Gd₂VO₂Se₂ (C2/m), neutral vanadium vacancy by r²SCAN => vacancy-induced change in total magnetic moment 2.27 Bohr magnetons
α-europium(II) metaborate by r2SCAN shifted to the HSE06 gap => refractive index n along [100] at λ = 589 nm 1.78, refractive index for 589 nm light polarised parallel to the b-axis 1.77, n_c(589 nm) 1.76
Mg₂SnGeSe₆ (R3) by HSE06 => calculated band gap 0.7 eV
HfMnSi (Pnma) by r²SCAN => elastic constant C11 273 GPa, elastic constant C12 103 GPa, elastic constant C13 49.6 GPa, elastic constant C22 235 GPa, elastic constant C23 82.6 GPa, elastic constant C33 261 GPa
CsAuAsS₃ (C2/m) by r2SCAN+rVV10 => nearest-neighbour bond length d(As–S) 2.10 Å, nearest-neighbour bond length d(Au–S) 2.29 Å, nearest-neighbour bond length d(Cs–S) 3.61 Å
(001)-oriented VW₂MnB₄ surface (Pmm2), terminated by B over W and V and, on the other side, terminated by B over W and Mn by r²SCAN => mean surface excess energy per unit area 2.64 J m⁻², average isotropic surface stress (positive = tensile) 3.6 N/m
Zn₂TeS (P4̄m2) by HSE06+D3 => calculated E_g (direct) 1.95 eV, calculated band gap in the presence of spin-orbit coupling 1.71 eV, D_calc 5.21 g/cm3, energy above the convex hull of competing phases 62 meV atom⁻¹ [expt.: ZnS0.5Te0.5 (alloy): band gap = 2.36 eV]
MgPSe₂Br (C2/m) by PET-OMat-S (machine-learned potential) => wavenumber of the lowest-lying optical phonon at the Brillouin zone centre (negative if imaginary) 33.31 cm^-1, average lattice thermal conductivity at 300 K 1.230 W/(m K), average κ_L at 300 K (isotopically pure) 1.238 W/(m K)
PtS₂/WSSe vdW heterojunction by r2SCAN+rVV10 => E_b 16.50 meV Å⁻², interlayer spacing 3.467 Å, dipole-induced potential step at the interface 0.12 eV
HgBeTe2 (Pmc21) by r2SCAN+rVV10 (remark: without LO-TO splitting) => maximum zone-center phonon frequency (no LO-TO splitting) 469 cm^-1
GaAlN₂ (I4̄2d), Mn incorporated on the Ga sublattice by r2SCAN with HSE06 band edges => no. of unpaired e⁻ (charge +2) 2, no. of unpaired e⁻ (charge +1) 3, no. of unpaired e⁻ (charge 0) 4, no. of unpaired e⁻ (charge -1) 5
r-boron monosulfide, neutral B vacancy, boron-rich environment by r2SCAN+rVV10 => formation energy before geometry optimization 3.22 eV
La3GeBi (Cmcm) by r2SCAN+rVV10 => g(E_F) 0.66 per eV per atom
Zr6Zn5Al (Immm) by r²SCAN => real part of the relative permittivity at 633 nm 7.7, dielectric loss factor ε″ at 633 nm wavelength 30
Ag₈Pd (P3̄m1) by EAM (force field) => atomic volume 17 Å³/atom
Ba₈Pt₄Ag (Cm) by r²SCAN => average net Bader charge per Ba atom 1.02 e, average net Bader charge per Pt atom -1.80 e, average net Bader charge per Ag atom -0.99 e
PbMn₂SnO₈ (Cmmm) by r2SCAN+U => centroid of the Pb-projected phonon DOS 143 cm^-1, centroid of the Mn-projected phonon DOS 316 cm^-1, centroid of the Sn-projected phonon DOS 207 cm^-1, centroid of the O-projected phonon DOS 449 cm^-1
LaCuSeS (P21/c) by r²SCAN => energy above the hull (EAH) 0.0 meV atom⁻¹, cohesive energy (E_coh) 4.97 eV/atom, D_calc 5.98 g/cm3
B1 cadmium sulphide, (110) biaxial strain, ε = -0.5% by LDA (remark: without LO-TO splitting) => maximum zone-center phonon frequency (no LO-TO splitting) 156 cm^-1 [expt.: CdS (F-43m): highest zone-centre phonon = 246 cm⁻¹ (film, 4.1 nm, 100 K, in situ resonant Raman)]
Fe6Ni5Pd (Cmmm) by r²SCAN => μ_Pd 0.32 Bohr magnetons
Sr₂ZnF₆ (P2₁/c) by r²SCAN => elastic constant C11 43.0 GPa, elastic constant C12 37.9 GPa, elastic constant C13 26.7 GPa, elastic constant C22 96.8 GPa, elastic constant C23 47.6 GPa, elastic constant C33 81.1 GPa
Np(BH4)4 (P42/nmc) by r2SCAN+rVV10 => magnitude of the Np spin magnetic moment with spin-orbit coupling 2.46 Bohr magnetons, spin contribution to the total magnetic moment with SOC 2.89 μB per formula unit
Pnma SrZrO₃(101) covered by Fm3̄m Pt(100) by r2SCAN+rVV10 (remark: this method failed a lab check: work of separation) => work of separation W_sep 1.72 J m⁻²
melt-quenched amorphous (HfO₂)₀.₄₇(SiO₂)₀.₃₁(ZrO₂)₀.₂₂ by r2SCAN+rVV10 (remark: a learned potential made the glass; this method failed its lab check; its conductivities tend to be low) => harmonic Allen-Feldman heat conductivity at 300 K 0.732 W/(m K), D_th at 300 K 0.318 mm²/s